[r²SCAN] YPd4 [Imma]: calculated electronic band gap = 0.00 eV
[r2SCAN+rVV10] K2ErBiSe4 [P2/m]: potassium 3p occupation number per atom = 6.0, occupied K 3p band center relative to the valence band maximum = -13.29 eV, erbium 5d occupation number per atom = 1.8, bismuth 6s occupation number per atom = 2.0, occupied Bi 6s band center relative to the valence band maximum = -9.73 eV, bismuth 6p occupation number per atom = 2.2
[phonons alone in r2SCAN, at 300 K] MgAg2 [Cmcm]: conduction-electron mean free path at 300 K calculated with r2SCAN plus any correction for spin-orbit interaction = 24.0 nm, ρph(300 K) from r2SCAN with any SOC correction = 4.19 uOhm cm
[r²SCAN] Zr6NS [R32]: real part of the dielectric function at 633 nm = 2.2, Im(ε) at 633 nm = 20
[r2SCAN+SOC] KRhO2 [R-3m]: hole-band spin splitting = 0.00 meV, spin-splitting coefficient αVB = 0.00 eV Å, conduction-band spin splitting = 0.00 meV, k-linear conduction-band spin-splitting coefficient = 0.00 eV Å
[r²SCAN] Cr2Pd9Te [P4/mmm]: heat of formation = -0.16 eV/atom
[r2SCAN+rVV10] Cu2MoSe4 [I-42m], T/K = 300: size of cubic forces relative to harmonic forces in per cent for classical thermal motion = 18, percent 4-phonon contribution to τ⁻¹ of heat-carrying phonons = 11, percentage of lattice thermal conductivity from wave-like tunnelling = 2
[r2SCAN+U] SmNiO3 [R-3]: ρ = 7.90 g/cm^3, energy relative to competing phases = 14 meV atom⁻¹
[r²SCAN] Sc3Ag2Al [P4/mmm]: V/N = 19.8 Å³ per atom
[GGA-PBEsol] Cu2CdTiSTe3 [Cm]: Voigt–Reuss–Hill shear modulus = 12.68 GPa, Young's modulus (Voigt–Reuss–Hill average) = 35.54 GPa, νH = 0.402, longitudinal sound speed in the polycrystalline material = 3.677 km/s, polycrystalline shear wave velocity = 1.491 km/s
[r2SCAN-L] NiAuIn2 [P4/mmm], at 10 GPa: calculated electronic band gap = 0.00 eV
[r2SCAN+rVV10] indium(III) selenide [I41md]: pressure derivative of the band gap = -13.6 meV/GPa, calculated band gap volume deformation potential = 0.25 eV, calculated direct band gap deformation potential ∂Eg,dir/∂ln V = 0.25 eV, B = 18.5 GPa; vs measured: In2Se3 (beta' (monoclinic, layered), C2/m): bulk modulus = 41.7 GPa (powder, synchrotron XRD in diamond anvil cell)
[r2SCAN+rVV10] delta-zinc chloride: shortest Zn–Cl distance = 2.27 Å
[r²SCAN] Cu2HgSiSTe3 [Cm] (remark: doubtful: the gap is so narrow that the bands may be inverted): mh* (harmonic average over directions) = 0.199 m0
[r2SCAN+U+rVV10] Rb2LiTiBr6 [C2/m]: energy above the convex hull = 0.0 meV atom⁻¹, ρ = 3.95 g/cm^3
[r²SCAN] Ta3Rh4Cu [Pmma]: V/N = 14.9 Å³ per atom